Computed values

V4WCr (P4/mmm, #123) was studied in PBEsol+DMFT, where its Sommerfeld constant equals 22.020 mJ/(mol K²).
Within r2SCAN+rVV10, Y4PtTe2Se (P2/m, #10) is found to have a distance to the convex hull of 27 meV/atom, a cohesive energy of 5.55 eV atom⁻¹, a density of states at the Fermi energy of 0.50 per eV per atom, a band-structure Sommerfeld coefficient γ_band of 9.52 mJ/(mol K²), a mass density of 6.83 g cm⁻³ and a SOC-corrected formation energy of -1.641 eV atom⁻¹.
Within PBEsol+DMFT, Ba2RhAgN (P4/mmm, #123) is found to have a Sommerfeld constant of 4.420 mJ/(mol K²).
Within DFT (r2SCAN), RhSnAs (P21/c, #14) is found to have a distance to the convex hull of 74 meV/atom, a cohesive energy of 4.27 eV atom⁻¹, a density of states at the Fermi energy of 0.42 per eV per atom, a band-structure Sommerfeld coefficient γ_band of 2.97 mJ/(mol K²), a mass density of 8.20 g cm⁻³ and a SOC-corrected formation energy of -0.411 eV atom⁻¹.
Within PBEsol+DMFT, Mo (Fddd, #70) is found to have a Sommerfeld constant of 1.796 mJ/(mol K²). In experiments on Mo (β), the Sommerfeld coefficient is 1.83 mJ/(mol K²).
NiAsP (Pmn21, #31) was studied in DFT (r2SCAN), where its distance to the convex hull equals 21 meV/atom, its cohesive energy equals 3.97 eV atom⁻¹, its density of states at the Fermi energy equals 0.31 per eV per atom, its band-structure Sommerfeld coefficient γ_band equals 2.22 mJ/(mol K²) and its mass density equals 6.09 g cm⁻³.
Within DFT (r2SCAN), CaMgPd2Si2 (P-3m1, #164) is found to have a distance to the convex hull of 44 meV/atom, a cohesive energy of 4.24 eV atom⁻¹, a density of states at the Fermi energy of 0.41 per eV per atom, a band-structure Sommerfeld coefficient γ_band of 5.76 mJ/(mol K²) and a mass density of 5.07 g cm⁻³.
Pr2TaNbO8 (C2, #5) was studied in r2SCAN, quasi-harmonic to first order, at constant pressure, with the electrons' part, if any, where its r2SCAN isobaric heat capacity at 300 K equals 236 J/(mol K).
Within DFT (r2SCAN), SmCo9Si2 (I41/amd, #141) is found to have a distance to the convex hull of 96 meV/atom, a density of states at the Fermi energy of 0.70 per eV per atom, a band-structure Sommerfeld coefficient γ_band of 19.8 mJ/(mol K²), a mass density of 8.25 g cm⁻³ and a net moment of the non-4f electrons of 12.79 μB per formula unit.
RhCu2Al4 (Cmmm) was studied in DFT (PBEsol), where its lowest optical phonon frequency at Γ (imaginary shown as negative) equals 100.3 cm^-1, its average linear thermal expansion coefficient at 300 K equals 11.00 ×10⁻⁶ K⁻¹, its thermodynamic Grüneisen parameter γth at 300 K equals 1.725, its heat capacity Cp at 300 K equals 161.00 J/(mol K) and its third-law entropy at 298.15 K equals 186.76 J/(mol K).
Within DFT (r2SCAN), PuB2C (R-3m, #166) is found to have a distance to the convex hull of 0.0 meV/atom, a cohesive energy of 6.32 eV atom⁻¹, a density of states at the Fermi energy of 0.63 per eV per atom, a band-structure Sommerfeld coefficient γ_band of 5.88 mJ/(mol K²), a mass density of 10.04 g cm⁻³ and a SOC-corrected formation energy of -0.526 eV atom⁻¹. In the lab, PuB2C (R-3m) shows a Sommerfeld coefficient of 14 mJ/(mol K²) (at low temperatures, by relaxation calorimetry, on a polycrystal).
Within DFT (r2SCAN), Sc2ZrAs3 (Pnma, #62) is found to have a distance to the convex hull of 4 meV/atom, a cohesive energy of 5.24 eV atom⁻¹, a density of states at the Fermi energy of 0.27 per eV per atom, a band-structure Sommerfeld coefficient γ_band of 3.78 mJ/(mol K²) and a mass density of 5.52 g cm⁻³.
Within DFT (r2SCAN), FeAl2B2 (P4/mbm, #127) is found to have a distance to the convex hull of 66 meV/atom, a cohesive energy of 4.97 eV atom⁻¹, a density of states at the Fermi energy of 0.30 per eV per atom, a band-structure Sommerfeld coefficient γ_band of 3.55 mJ/(mol K²) and a mass density of 4.58 g cm⁻³.
LaNiSi3 (I4mm, #107) was studied in DFT (r2SCAN), where its distance to the convex hull equals 1 meV/atom, its cohesive energy equals 5.18 eV atom⁻¹, its density of states at the Fermi energy equals 0.21 per eV per atom, its band-structure Sommerfeld coefficient γ_band equals 2.45 mJ/(mol K²) and its mass density equals 5.52 g cm⁻³.
Ba2RhBi6 (P-3m1, #164) was studied in r2SCAN+rVV10, where its distance to the convex hull equals 77 meV/atom, its cohesive energy equals 3.38 eV atom⁻¹, its density of states at the Fermi energy equals 0.45 per eV per atom, its band-structure Sommerfeld coefficient γ_band equals 9.54 mJ/(mol K²), its mass density equals 9.58 g cm⁻³ and its SOC-corrected formation energy equals -0.553 eV atom⁻¹.
Within DFT (r2SCAN), Ba2CaAu4Sn3 (P-4m2, #115) is found to have a distance to the convex hull of 53 meV/atom, a cohesive energy of 3.68 eV atom⁻¹, a density of states at the Fermi energy of 0.40 per eV per atom, a band-structure Sommerfeld coefficient γ_band of 9.3 mJ/(mol K²), a mass density of 8.93 g cm⁻³ and a SOC-corrected formation energy of -0.721 eV atom⁻¹.